Computed values

We ran SCAN+rVV10 on a (010) slab of orthorhombic YAsS (space group Pnma) (d_slab = 9.4 Å) (remark: doubtful) and found that its work function is 4.61 eV. When rhombohedral Sc5Hf3N8 (space group R-3m) is calculated with DFT (r2SCAN), the bare Drude plasma energy is 6.05 eV, the energy of the lowest-lying plasmon is 2.22 eV, the width of the transparent window on the high-energy side of the plasmon is 0.70 eV, the localised surface plasmon Q factor (−ε_1/ε_2) for 633 nm light is 4.2, the solar-weighted absorptance of an optically thick sample is 33 % and the visible light transmission (VLT) through a 10 nm film is 95 %. When orthorhombic Sc2PtP (space group Amm2) is calculated with DFT (r2SCAN), the reflection dip wavelength λ_dip is 740 nm and the reflectance at the dip is 40 %. When orthorhombic NbRuAs (space group Pnma) is calculated with DFT (r2SCAN), the bare Drude plasma energy is 1.89 eV, the minimum unscreened plasma energy over polarizations is 1.53 eV, the energy of the lowest-lying plasmon is 22.51 eV, the solar-weighted absorptance of an optically thick sample is 42 %, the visible light transmission (VLT) through a 10 nm film is 15 % and the width of the hyperbolic region is 0.00 eV. When monoclinic YLuH2O2S2 (space group Pm) (under biaxial strain of +1.2% in the (001) plane) is calculated with hybrid DFT (HSE06), the strong-absorption onset (α = 10 μm⁻¹) is 4.731 eV, the power reflection coefficient at 589 nm is 13.73 %, the real part of the complex refractive index at 589 nm is 2.178, the k (589 nm) is 0.000, the real part of the complex refractive index at 193 nm is 2.726 and the k (193 nm) is 1.442. We ran DFT (r2SCAN) on a (110) slab of tetragonal Ca4LaSe5 (space group I4/mmm) (d_slab = 8.9 Å) and found that its surface energy σ is 0.48 J/m^2. We ran hybrid DFT (HSE06) on Ti replacing Y in ThSi2-type yttrium disilicide (1-in-10 replacement) and found that its ΔE_sub is 2.03 eV. When Sc(BF4)3 (space group P63/m) is calculated with DFT (r2SCAN), the V_zz(Sc) is -3.14 ×10²¹ V/m², the asymmetry parameter of the electric field gradient at Sc is 0.00, the absolute value of eQV_zz/h at the scandium nucleus is 16.7 MHz, the highest NQR transition frequency for Sc is 3.58 MHz, the V_zz(B) is -1.14 ×10²¹ V/m² and the asymmetry parameter of the electric field gradient at B is 0.43. When TiMoPd (space group P4/nmm) (on the lattice of VMoPd) is calculated with DFT (PBEsol), the minimum optical phonon frequency ω_min at the Γ point (imaginary modes negative) is 105.5 cm-1. In the lab, ScCo2 (Fd-3m) shows a formation enthalpy of -97.49 kJ/mol (powder, direct synthesis calorimetry). When ScCo2 (space group Fd-3m) is calculated with BLYP, the enthalpy of formation is -0.40 eV atom⁻¹. When tetragonal Sr2Pd4AgGe3 (space group P-4m2) is calculated with DFT (r2SCAN), the mean atoms-in-molecules (AIM) basin volume for Sr is 18.3 Å³, the mean atoms-in-molecules (AIM) basin volume for Pd is 21.7 Å³, the mean atoms-in-molecules (AIM) basin volume for Ag is 19.9 Å³ and the mean atoms-in-molecules (AIM) basin volume for Ge is 19.3 Å³. When orthorhombic ordered Mg0.75Hg0.25Se (space group Pmn21) (calculated at 300 K) is calculated with r²SCAN+rVV10, the median phonon mean free path for heat conduction is 49 nm, the median group velocity of heat-carrying phonons is 1.6 km s⁻¹ and the median relaxation time τ of the heat carriers is 32 ps. We ran DFT (r2SCAN) on monoclinic LaAu3Si2 (space group C2/m) and found that its real permittivity ε′ at 633 nm is 0.48 and its imaginary part of the dielectric function at 633 nm is 19. We ran DFT (r2SCAN) on olivine-type NaErGeO4 and found that its mean onsite force constant of the sodium atoms is 63 N/m, its mean onsite force constant of the erbium atoms is 251 N/m, its mean onsite force constant of the germanium atoms is 595 N/m and its mean onsite force constant of the oxygen atoms is 233 N/m. We ran DFT (r2SCAN) on hexagonal ordered Zr2Sn0.5Ge0.5C (space group P-6m2) and found that its volume-specific absorption cross-section σ_abs/V of a small sphere in H₂O (400–700 nm) is 14 μm²/μm³ and its volume-specific absorption cross-section σ_abs/V of a small sphere in H₂O (700–1350 nm) is 6.4 μm²/μm³. We ran r²SCAN+rVV10 on Co(0001)/MgF2(100) and found that its interfacial distance is 2.20 Å. When Remeika phase Nd3Co4Sn13 (space group Pm-3n) is calculated with DFT (r2SCAN), the V_zz(Co) is 1.59 ×10²¹ V/m², the asymmetry parameter of the electric field gradient at Co is 0.00, the absolute value of eQV_zz/h at the cobalt nucleus is 16.1 MHz and the highest NQR transition frequency for Co is 3.46 MHz. We ran DFT (r2SCAN) on triclinic LiBeBO3 (space group P-1) and found that its mean atoms-in-molecules (AIM) basin volume for Li is 3.0 Å³, its mean atoms-in-molecules (AIM) basin volume for Be is 1.4 Å³, its mean atoms-in-molecules (AIM) basin volume for B is 1.5 Å³ and its mean atoms-in-molecules (AIM) basin volume for O is 14.9 Å³. When orthorhombic Ir5PdAl6 (space group Cmmm) is calculated with DFT (r2SCAN), the shortest Ir–Al bond length is 2.59 Å and the shortest Pd–Al bond length is 2.60 Å. We ran r²SCAN+U shifted to the HSE06 gap on triclinic MgMn5O9F (space group P1) and found that its energy at which direct absorption first reaches 1 per micrometre is 3.10 eV, its calculated excess of the optical onset over the energy gap is 0.14 eV, its 589 nm absorption coefficient due to k-conserving transitions is 0.00 per μm and its theoretical maximum power conversion efficiency of a 0.5 μm thick solar cell from direct absorption is 3.5 %. Experiment gives Ag3PO4 (P-43n) a density of 6.37 g/cm³. We ran DFT (r2SCAN) on cubic silver phosphate (space group P-43n) and found that its mass density is 6.38 g cm⁻³, its energy above the lowest-energy combination of other phases is 12 meV/atom and its cohesive energy is 4.14 eV atom⁻¹. When Si replacing Ga in tetragonal AgCd2GaSe4 (space group I-42m) (in the growth regime where the defect forms most readily) is calculated with r²SCAN+rVV10 with HSE06 band edges, the E_form at the VBM (q = +1) is -0.41 eV and the E_form at the VBM (q = 0) is 1.02 eV. When trigonal La2AgIn3 (space group P3m1) (at 6 gigapascals) is calculated with DFT (PBEsol), the minimum optical phonon frequency ω_min at the Γ point (imaginary modes negative) is 83.23 cm-1. We ran DFT (r2SCAN) on orthorhombic ZnGaON (space group Pmc21) and found that its shear modulus of elasticity is 72.0 GPa, its Young's modulus is 189 GPa, its Poisson ratio (ν) is 0.31, its mass density is 5.89 g cm⁻³, its bulk modulus is 167 GPa and its universal elastic anisotropy index is 0.14. When tetragonal Ba5Au2O8 (space group I4/mmm) is calculated with DFT (r2SCAN), the effective longitudinal optical phonon frequency is 37 meV. When Na2CoGeO4 (space group Pmn21) (at 300 K) is calculated with r²SCAN+U, the size of cubic forces relative to harmonic forces in per cent for classical thermal motion is 18, the four-phonon percentage of the total scattering rate of heat-carrying phonons is 8 and the coherence contribution to lattice thermal conductivity in percent is 3. When Si replacing Zr in ordered Hf0.5Zr0.5O2 (space group Cmmm) is calculated with DD-RSH-CAM, the ZPL energy for electron capture by the +1 charge state is 4.57 eV, the reorganization energy for electron capture by the q = +1 defect is 1.68 eV, the average vibrational quantum for electron capture by a centre of charge +1 is 54 meV, the HR factor S, lower limit (e⁻ capture, charge state +1) is 30.8, the classical barrier for electron capture by multiphonon emission at a center of charge +1 is 1.25 eV and the vertical emission energy for radiative electron capture by the +1 state is 2.90 eV. We ran r²SCAN+D3(BJ) on monoclinic ordered Ca2SiSe3.5S0.5 (space group Pm) and found that its calculated bandgap energy is 2.85 eV. We ran r²SCAN with HSE06 band edges on interstitial H in Ba6Sc2Al4O15 (space group P2/c) (remark: further charges may be stable) and found that its (+1/-1) CTL above the VBM is 3.36 eV and its (+1/-1) CTL below the CBM is 2.01 eV. We ran DFT (r2SCAN) on tetragonal Y2Zn3Ga4Al (space group P-4m2) and found that its Ga 4p electron count per atom (filled states) is 2.8, its occupied Ga 4p band center relative to the Fermi level is -3.50 eV, its Al 3p electron count per atom (filled states) is 2.3 and its occupied Al 3p band center relative to the Fermi level is -4.40 eV. We ran r²SCAN + spin-orbit coupling on hole transport in monoclinic praseodymium pentaphosphide (space group P21/m) (remark: The undoped crystal's own electrons and holes change the coefficient by 10 μV/K or more up to 10¹⁸ per cm³ at 300 K, up to 10²⁰ at 600 K and up to 10²⁰ at 900 K, and the second set's often at heavier doping and lower temperature too. Those values, of which some even have their sign reversed, hang on the gap, and on giving electrons and holes the same relaxation time. r2SCAN usually makes a gap too narrow. In the DFT code and without spin-orbit coupling, HSE06 gives these bands a gap of 0.53 eV) and found that its thermopower at 600 K for a doping level of 1e+18 cm⁻³ is -36 uV/K, its thermopower at 600 K for a doping level of 1e+19 cm⁻³ is 71 uV/K, its thermopower at 600 K for a doping level of 1e+20 cm⁻³ is 199 uV/K and its thermopower at 600 K for a doping level of 1e+21 cm⁻³ is 86 uV/K. When cubic SrMgCu4 (space group F-43m) is calculated with DFT (r2SCAN), the calculated bandgap energy is 0.00 eV.